{"compound": "Sc2Mn2S5", "space_group": "Cm, no. 8", "method": "r²SCAN+rVV10", "volume [Å³/atom]": 21.0}
{"compound": "ZnSiN2", "space_group": "R3m, no. 160", "method": "PBEsol", "volume [Å³/atom]": 10.4}
{"compound": "Pu3Al", "space_group": "P4mm", "system": "+2.4% biaxial strain in the (001) plane", "method": "PBEsol", "volume [Å³/atom]": 19.6}
{"compound": "SrCaN4", "space_group": "C2", "system": "-1% uniaxial strain along [010]", "method": "MACE-MPA-0 (machine-learned potential)", "volume [Å³/atom]": 15.3}
{"compound": "PtMgCaGe2", "space_group": "I-4m2, no. 119", "method": "r²SCAN", "volume [Å³/atom]": 19.3}
{"compound": "Ni6GeSb", "space_group": "P4/mmm", "method": "r²SCAN", "volume [Å³/atom]": 11.8}
{"compound": "Pu2RbF7", "space_group": "Cmmm, no. 65", "method": "r²SCAN+U", "volume [Å³/atom]": 20.0}
{"compound": "Ni2PtCu3", "space_group": "P3m1, no. 156", "method": "PBEsol", "volume [Å³/atom]": 11.9}
{"compound": "Ni2SbTe2", "space_group": "P63/mmc, no. 194", "method": "r²SCAN+rVV10", "volume [Å³/atom]": 20.8, "observed": "volume = 20.63 Å³/atom (diffraction)"}
{"compound": "Nb2TaTi5", "space_group": "Cm, no. 8", "method": "r²SCAN", "volume [Å³/atom]": 17.5}
{"compound": "NaMnIn2Cl5", "space_group": "Cmc21", "method": "r²SCAN+U+rVV10", "volume [Å³/atom]": 26.0}
{"compound": "Tl3CuTeSe", "space_group": "I213", "method": "HSE06+D3", "volume [Å³/atom]": 32.6}
{"compound": "Ti2Cu2La2Ba2O11", "space_group": "P4/mmm, no. 123", "method": "r²SCAN", "volume [Å³/atom]": 12.9}
{"compound": "PtV", "space_group": "P4/nmm, no. 129", "method": "PET-OMat-S (machine-learned potential)", "volume [Å³/atom]": 14.6, "observed": "PtV (P4/mmm): volume = 14.08 Å³/atom (diffraction)"}
{"compound": "Ta2W2S7Se", "space_group": "P3m1, no. 156", "method": "HSE06+D3(BJ)", "volume [Å³/atom]": 17.8}
{"compound": "LaPdSi2", "space_group": "Cmcm", "system": "+1.5% biaxial strain in the (001) plane", "method": "HISS+SOC", "volume [Å³/atom]": 19.7}